MN12-SX predicts that tetragonal AgBiOSe [P4/nmm] ((110) in-plane biaxial strain of +1.5%) has a computed band gap of 1.17 eV. In the lab, unstrained AgBiOSe (P4/nmm) shows a band gap of 0.95 eV (powder, diffuse reflectance).
r²SCAN gives RbYS2 [R-3m] a computed band gap of 2.74 eV. Measurements on RbYS2 (R-3m) find a band gap of 4.04 eV (doped, band edge in photoluminescence excitation).
HSE gives monoclinic EuCl$_{2}$·2H$_{2}$O [C2/c] a computed band gap of 3.49 eV.
HSE predicts that triclinic CsTlCo$_{2}$Cl$_{8}$ [P$\bar{1}$] has a computed band gap of 2.03 eV.
HSE06+D3 gives a two-dimensional crystal of trigonal InGaSSe [P3m1] (2-layer) a computed band gap of 2.02 eV.
HSE gives monoclinic SrCaSn [P2$_{1}$/m] a computed band gap of 0.70 eV.
r²SCAN predicts that orthorhombic NaAlSeS [I2$_{1}$2$_{1}$2$_{1}$] has a computed band gap of 3.81 eV.
r²SCAN gives Zn3TeO6 [R3] a computed band gap of 2.00 eV.
r²SCAN predicts that monoclinic Ti$_{4}$CuGa$_{3}$Ge$_{2}$ [P2/m] has a computed band gap of 0.00 eV.
r²SCAN gives tetragonal ScCoC$_{2}$ [P4/nmm] a computed band gap of 0.00 eV.
HSE gives triclinic RbLiMg$_{2}$Al$_{2}$V$_{4}$Si$_{16}$O$_{48}$ [P$\bar{1}$] a computed band gap of 4.66 eV.
r²SCAN predicts that gamma-CsPbI$_{3}$ ((001) in-plane biaxial strain of -0.5%) has a computed band gap of 2.90 eV.
GW (G0W0@r2SCAN) predicts that monoclinic In$_{2}$AlGaS$_{4}$ [C2] has a computed band gap of 1.09 eV.
r²SCAN gives the (11-20) surface of BaOsF6 [R-3m] (7.5 Å film) a computed band gap of 0.70 eV.
DD-r2SCANH gives orthorhombic Li$_{2}$TaNbO$_{6}$ [Imm2] a computed band gap of 4.92 eV.
WC predicts that monoclinic Ag$_{2}$PbCl$_{4}$ [C2/m] (same cell size and shape as Ag$_{2}$PbBr$_{4}$) has a computed band gap of 2.59 eV.
r²SCAN gives orthorhombic LiAl(CN$_{2}$)$_{2}$ [Pbcn] a computed band gap of 4.02 eV.
HSE06 with spin-orbit coupling predicts that orthorhombic Ag$_{2}$PdO$_{2}$ [Immm] (geometry optimized with r2SCAN) has a computed band gap of 1.10 eV.
r²SCAN predicts that tetragonal Mo$_{4}$Cr(110) [I4/m] (9.7 Å thick film) has a computed band gap of 0.00 eV.
HSE gives monoclinic Si$_{2}$O(BO$_{3}$)$_{2}$ [Cm] a computed band gap of 7.51 eV.
HSE predicts that In7VSe20 [P1] has a computed band gap of 1.99 eV.
HSEsol predicts that triclinic Ba$_{24}$In$_{15}$SbP$_{32}$ [P1] has a computed band gap of 1.50 eV.
HSE predicts that monoclinic C$_{6}$H$_{16}$Cl$_{2}$N$_{4}$O$_{10}$ [P2$_{1}$/c] has a computed band gap of 5.34 eV.
HISS+SOC gives cubic RuRhZnSn(110) [F$\bar{4}$3m] (4.4 Å thick film) a computed band gap of 0.00 eV.